| Compound | Symmetry | Functional | Remark | Result | expt. |
|---|---|---|---|---|---|
| NaV2SiO6 | No. 9 | r2SCAN+U | - | ΔHf -2.65 eV atom⁻¹ | - |
| Mg2TiO4 | Pnma | r²SCAN | - | r2SCAN high-frequency relative permittivity 3.38 | - |
| RbAsSe2 | P-1 | r2SCAN+rVV10 | - | density ρ 4.05 g cm⁻³; decomposition energy (negative if stable) 27 meV per atom; crystal binding energy relative to isolated atoms 3.01 eV atom⁻¹ | - |
| SrPu2O6 | P3112 | r²SCAN | - | density ρ 9.40 g cm⁻³; decomposition energy (negative if stable) 76 meV per atom; crystal binding energy relative to isolated atoms 5.94 eV atom⁻¹ | - |
| CuAg2Sn | No. 225 | PET-MAD-S 1.6 (machine-learned potential) | - | lowest Γ-point phonon frequency excluding acoustic modes (imaginary reported as negative) 75.56 cm-1 | - |
| Bi2SnTe4 | No. 166 | optB86b-vdW | - | magnetic moment per atom 0.00 μB per atom | - |
| antifluorite Li2S | No. 225 | GGA-PBEsol | doubtful | average volume per atom 15.1 A^3/atom | volume 15.62 Å³/atom (diffraction) |
| GaVO4 | No. 65 | GGA-PBE | - | ΔHf -2.06 eV atom⁻¹ | - |